First-principles data

Crystal & Symmetry & System & measured & Functional & Remark & Result \\
\hline
monoclinic AgV$_3$O$_8$ & P2$_1$/m & - & - & r2SCAN + SOC & The undoped crystal's own electrons and holes change the coefficient by 10 μV/K or more up to 10¹⁸ per cm³ at 600 K and up to 10²⁰ at 900 K, and the second set's often at heavier doping and lower temperature too. Those values, of which some even have their sign reversed, hang on the gap, and on giving electrons and holes the same relaxation time. r2SCAN usually makes a gap too narrow. HSE06 gives these bands a gap of 2.04 eV; The holes are so heavy that they may hop rather than move in bands, which the calculation assumes & undoped Seebeck coefficient (600 K) -543 μV/K; undoped Seebeck coefficient (900 K) -423 μV/K \\
bcc Na & - & - & longitudinal speed of sound = 3310 m/s (293 K), transverse speed of sound = 1620 m/s, or 1.62 km/s (at 12 MHz), Debye temperature = 152 K (roughly, from the low-temperature heat capacity, on a sample partly transformed to the h.c.p. phase) & DFT-r2SCAN & metallic, and in good metals electrons carry most of the heat & electronic thermal conductivity by Wiedemann Franz at 300 K 240 W/(m K); bulk over shear modulus 2.64; longitudinal sound speed 3.38 km/s; transverse sound speed 1.69 km/s; mean sound speed 1.90 km/s; Debye temperature 169 K; minimum lattice thermal conductivity 0.33 W/(m K) \\
orthorhombic Mg$_2$Au$_3$Al (130) surface & Cmmm & terminated by a half-occupied layer of Au, with Au and Mg$_2$Al beneath & - & DFT-r2SCAN & - & work function 4.47 eV \\
cubic GeF$_4$ & I$\bar{4}$3m & at p = 2 GPa & - & rVV10 & doubtful: two programs disagree under rVV10 & lowest optical phonon at the zone centre (negative if imaginary) 160.7 cm⁻¹ \\
ZrTaGa & P4/nmm & - & - & DFT-r2SCAN & elastically unstable & elastic constant (C11) 164 GPa; elastic constant (C12) 171 GPa; elastic constant (C13) 80.7 GPa; elastic constant (C33) 294 GPa; elastic constant (C44) 76.2 GPa; elastic constant (C66) 122 GPa \\
cubic BaSr$_3$Pd & Pm$\bar{3}$m & - & - & DFT-r2SCAN & - & plasma frequency 2.65 eV; rms Fermi velocity 4.69 ×10⁵ m/s; resistivity times mean free path 34.0 ×10⁻¹⁶ Ω m²; spin polarisation of current -30 % \\
orthorhombic ErNiSn & Pnma & - & - & DFT-r2SCAN & - & reflectance (450 nm) 43 %; reflectance (550 nm) 43 %; reflectance (633 nm) 49 %; reflectance (650 nm) 50 % \\
Cd3Y4Fe2 & P2/m & no spin & - & DFT-HSE06 & doubtful: it includes the strain energy of another functional's geometry & energy relative to the ferromagnetic start 1090 meV per Fe atom \\
monoclinic ordered Ba$_{0.5}$Sr$_{0.5}$MoO$_4$ & Pm & - & - & DFT-r2SCAN & - & volume 16.4 Å³ per atom \\
monoclinic SnC$_2$O$_4$ (11$\bar{1}$) surface & C2/c & - & - & r2SCAN+rVV10 & - & surface ionization energy 6.22 eV \\
tetragonal Ti$_4$CrN$_4$ & I4/m & (001) in-plane biaxial strain of +3.6% & - & DFT-r2SCAN & doubtful & energy relative to the unstrained cell 25.12 meV/atom \\
monoclinic NaAuGeSe$_2$ & P2/c & - & - & AM05 & - & electron effective mass 0.37 electron masses \\
hexagonal CeGa$_2$ & P6/mmm & - & saturation moment per atom = 0.4667 μB & DFT-r2SCAN & - & magnetisation 0.18 T \\
trigonal VOSe & P3m1 & - & - & r2SCAN+rVV10 & - & log moment slope with log volume 0.28; hydrostatic bulk modulus 37.4 GPa \\
triclinic SeS & P1 & holes & - & HSE06 + SOC & - & highest power factor over relaxation time (with a coefficient of at least 100 microvolt per K, 300 K) 15 ×10¹⁰ W/(m K² s) \\
TaRuCoAl9 & R3 & - & - & PBEsol+DMFT & - & largest lasting moment of a d shell in the paramagnet 0.783 μB; largest instantaneous moment of a d shell 1.491 μB; mass enhancement of the quasiparticles 1.819 \\
triclinic Cr$_2$Ti$_2$O$_7$ & P$\bar{1}$ & - & - & r2SCAN+U & without LO-TO splitting & highest zone-center phonon 779 cm⁻¹ \\
rhombohedral Ti$_3$ON & R3c & neutral N vacancy ($\mathrm{V_{N}}$), nitrogen chemical potential at its upper limit & - & DFT-r2SCAN & - & formation energy 3.51 eV \\
rhombohedral Mo$_6$AgSe$_8$ & R$\bar{3}$ & - & - & HSE03+SOC & - & density of states within about 0.4 eV of the Fermi level 0.456 states/eV per atom \\
hexagonal Rb$_5$Tl$_9$ & P$\bar{6}$2m & - & - & DFT-r2SCAN & - & states at Fermi level with spin-orbit coupling 0.43 per eV per atom \\
amorphous Hf-Ti-Y-O (cation ratio Hf:Ti:Y = 59:29:12) & - & - & - & r2SCAN+rVV10 & a learned potential made the glass & Cahill-Pohl minimum thermal conductivity at 300 K 0.99 W/(m K); Cahill-Pohl minimum thermal conductivity at high temperature 1.1 W/(m K); longitudinal speed of sound 5.12 km/s; transverse speed of sound 2.70 km/s \\
tetragonal AgHg$_2$AlS$_4$ & I$\bar{4}$2m & Al vacancy ($\mathrm{V_{Al}}$) & - & DFT-HSE06 & further charges may be stable & transition level above valence band (+3/+1) 0.87 eV; transition level below conduction band (+3/+1) 0.70 eV; transition level above valence band (+1/-1) 1.02 eV; transition level below conduction band (+1/-1) 0.54 eV; transition level above valence band (-1/-3) 1.49 eV; transition level below conduction band (-1/-3) 0.08 eV \\
triclinic ZnAl$_3$GeN$_5$ & P1 & - & - & DFT-r2SCAN & - & electronic permittivity 4.74; lowest optical vibration at Γ 193 cm⁻¹; highest vibration at Γ, with the longitudinal shift 877 cm⁻¹; mean frequency of the polar vibrations 569 cm⁻¹ \\
trigonal HgAlSCl (11$\bar{2}$0) surface & P3m1 & thickness t = 5.4 Å & - & DFT-r2SCAN & - & surface electron affinity 3.81 eV \\